{"compound": "ScTiV2P2", "space_group": "No. 107", "system": "fixed ScZrV2P2 cell", "method": "r²SCAN", "softest optical mode frequency at q = 0 (negative if unstable) [cm^-1]": 177.5}
{"compound": "Ca2Sn3O8", "space_group": "C2/m", "method": "DD-r2SCANH", "computed lowest direct bandgap [eV]": 6.061}
{"compound": "TiSn", "space_group": "P63/mmc", "method": "rVV10", "softest optical mode frequency at q = 0 (negative if unstable) [cm^-1]": 114.7}
{"compound": "Cu3Mg2SbO6", "space_group": "R-3c", "method": "Boltzmann equation in r2SCAN", "relative coherence contribution to the lattice thermal conductivity at 300 K (BTE, r2SCAN) [%]": 2.78, "κL,max/κL,min at 300 K (r2SCAN, BTE)": 1.23, "lattice thermal conductivity along the least conductive direction at 300 K (BTE, r2SCAN) [W/mK]": 14.37, "r2SCAN Boltzmann-equation mean phonon linewidth relative to frequency at 300 K [%]": 1.14, "κl,avg (300 K, phonon BTE, r2SCAN) [W/mK]": 15.47}
{"compound": "Ba2LaWO6", "space_group": "No. 12", "method": "r2SCAN+U", "number of 5d electrons per tungsten atom in filled states": 3.2, "tungsten 5d band centre (filled states only, valence band top at zero) [eV]": -5.12, "number of 2p electrons per oxygen atom in filled states": 5.0, "oxygen 2p band centre (filled states only, valence band top at zero) [eV]": -3.91}
{"compound": "La2ZrIr4Ge3", "space_group": "No. 115", "method": "r²SCAN", "minimum iridium–germanium bond distance d_min [Å]": 2.50, "minimum zirconium–iridium bond distance d_min [Å]": 2.66, "minimum lanthanum–germanium bond distance d_min [Å]": 3.23}
{"compound": "Cs2InScS4", "space_group": "No. 164", "method": "r²SCAN", "εs": 13}
{"compound": "CaCrO(PO4)", "space_group": "No. 15", "system": "600 K", "method": "r2SCAN+U", "ω at 50% κph accumulation (100 nm grains) [cm^-1]": 150, "ω at 90% κph accumulation (100 nm grains) [cm^-1]": 718}
{"compound": "Y2ScN3", "space_group": "No. 71", "system": "(010) surface plane, slab thickness = 9.5 Å", "method": "r2SCAN+SOC", "computed lowest direct bandgap [eV]": 0.598}
{"compound": "Pd14SnTe", "space_group": "No. 123", "method": "r²SCAN", "ρ × λ (worst axis) [×10⁻¹⁶ Ω m²]": 15.1}
{"compound": "Sr3Ga2HfO8", "space_group": "No. 164", "method": "r²SCAN", "electron effective mass for density of states calculations [m0]": 0.43, "effective density of states for electrons at T = 300 K [cm^-3]": 7e+18, "spacing of the two lowest CBs [eV]": 1.21, "hole mass [m0]": 6.6, "density-of-states mass md* for holes [m0]": 9.5, "effective density of states in the valence band at 300 K [cm^-3]": 7.4e+20}
{"compound": "P63/mmc Mo2GaC(0001) on Fm-3m MgS(100)", "method": "r2SCAN+rVV10 with HSE06 band edges", "remark": "this method failed a lab check: a barrier's change between two metals on one substrate", "n-type Schottky barrier [eV]": 0.316, "p-type Schottky barrier [eV]": 3.52}
{"compound": "tetragonal LaVO4", "space_group": "I41/amd", "system": "electrons", "method": "r2SCAN + SOC", "S (300 K, doping 1e+18 cm⁻³) [μV/K]": -523, "S (300 K, doping 1e+19 cm⁻³) [μV/K]": -326, "S (300 K, doping 1e+20 cm⁻³) [μV/K]": -146, "S (300 K, doping 1e+21 cm⁻³) [μV/K]": -40}
{"compound": "SnSe2 (tin diselenide)", "space_group": "No. 2", "system": "(01-2) surface plane", "method": "r2SCAN+rVV10", "surface formation energy [J/m2]": 0.2}
{"compound": "nickel orthosilicate spinel", "method": "r2SCAN+U", "average linear thermal expansion coefficient at 300 K [ppm/°C]": 5.8, "linear thermal expansivity α averaged over the range 300–1000 K [ppm/°C]": 7.4, "mean linear CTE at 300 K (full QHA) [ppm/°C]": 5.9, "thermodynamic Gruneisen parameter (300 K)": 1.24, "isochoric temperature derivative of pressure at 300 K [MPa/K]": 3.8, "relative volume increase due to zero-point motion [% of volume]": 0.79, "experiment": "linear thermal expansion coefficient = 9.7 10⁻⁶/K (single crystal, 296 to 973 K, single-crystal X-ray diffraction)"}
{"compound": "Si11As4", "space_group": "No. 164", "method": "r²SCAN", "heat of formation [eV/atom]": 0.0}
{"compound": "Ti3Ni12Al", "space_group": "No. 123", "method": "r²SCAN", "minimum nickel–aluminum bond distance d_min [Å]": 2.49, "Ni–Ni nearest-neighbor distance [Å]": 2.49, "minimum titanium–nickel bond distance d_min [Å]": 2.49}
{"compound": "LaMnInS3", "space_group": "No. 11", "method": "r2SCAN+rVV10", "computed minimum direct energy gap [eV]": 1.86}
{"compound": "Ca2Al4SeS7", "space_group": "No. 6", "method": "LDA", "remark": "doubtful: it includes the strain energy of another functional's geometry", "heat of formation [eV/atom]": -1.5}
{"compound": "La3Nb8O24", "space_group": "No. 12", "system": "(20-1) surface plane, outermost layer 2 O, subsurface Nb2O4", "method": "r²SCAN", "workfunction [eV]": 5.2}
{"compound": "SrTi3Bi4", "space_group": "No. 69", "method": "r2SCAN+rVV10", "remark": "metallic, and in good metals electrons carry most of the heat", "Pugh's ductility index (B/G)": 1.50, "longitudinal wave speed cL [km s⁻¹]": 3.57, "vt [km s⁻¹]": 2.12, "Debye velocity [km s⁻¹]": 2.35, "θD [K]": 239, "minimum phonon thermal conductivity [W/mK]": 0.51}
{"compound": "CaIn4Ga2", "space_group": "No. 125", "method": "r²SCAN", "In quadrupolar coupling magnitude [MHz]": 226, "highest ν_NQR(In) [MHz]": 35.5, "principal EFG component Vzz at the Ga site [×10²¹ V/m²]": -1.91, "asymmetry parameter η of the Ga EFG tensor": 0.00, "Ga quadrupolar coupling magnitude [MHz]": 7.90, "highest ν_NQR(Ga) [MHz]": 3.95}
{"compound": "Mg2GeO4 (magnesium orthogermanate)", "space_group": "No. 164", "method": "r2SCAN+D3(BJ)-ATM", "computed Eg [eV]": 4.3, "experiment": "Mg2GeO4 (spinel, Fd-3m): optical gap = 5.1 eV (film, spectroscopic ellipsometry)"}
{"compound": "MgHg2Se2S", "space_group": "Cmc21", "system": "interstitial K", "method": "r2SCAN+rVV10", "change in cell volume induced by one extra potassium atom [Å^3]": 30.2, "change in total cell magnetisation on addition of one potassium atom [μ_B]": 0.00}